DFT results

Formula	Symmetry	System	Functional	Result	measured
aluminum	-	under +3.38% shear between [001] and [110]	LDA	mean density of states in a window of roughly ±0.2 eV centred on E$_{F}$ 0.382 states/eV per atom; ⟨v$_{F}$⟩ 14.76 10⁵ m/s; directionally averaged bare plasma frequency 12.51 eV; product of resistivity and electron mean free path, averaged over directions 5.039 10⁻¹⁶ Ω m²; ΔE vs. the undeformed cell 2.964 meV atom⁻¹; τ 2.061 GPa	unstrained Al (Fm-3m): plasma energy = 14.9 eV, product of resistivity and mean free path = 7.6 10⁻¹⁶ Ω m² (single crystal, by Fuchs' model, residual resistivity against thickness)
C$_{8}$H$_{10}$Mn$_{3}$N$_{8}$O$_{10}$	P2$_{1}$/c	-	r2SCAN+rVV10	maximum phonon frequency 3533 cm⁻¹; highest long-wavelength LO phonon frequency ω$_{LO}$ 3533 cm⁻¹; DOS-weighted average phonon frequency ω$_{av}$ 906 cm⁻¹; Debye temperature Θ$_{D}$ based on the mean phonon frequency ⟨ω⟩ 1737 K; largest gap in the phonon spectrum 1538 cm⁻¹; energy of zero-point lattice vibrations 168.4 meV atom⁻¹	-
W2AlB	P63/mmc	-	r2SCAN	modulus of elasticity in shear 123 GPa; E 310 GPa; negative ratio of transverse to axial strain 0.26; theoretical density 12.4 g/cm^3; inverse volume compressibility 218 GPa; A$_{U}$ 0.80	-
VCaO$_{3}$	P$\bar{1}$	-	r2SCAN+U	principal component of the electric field gradient at the calcium site 1.43 ×10²¹ V/m²; quadrupole asymmetry parameter for calcium 0.99; size of the Ca NMR quadrupolar coupling C$_{Q}$ 1.41 MHz; highest Ca NQR frequency 0.271 MHz; principal component of the electric field gradient at the vanadium site 3.43 ×10²¹ V/m²; quadrupole asymmetry parameter for vanadium 0.94	-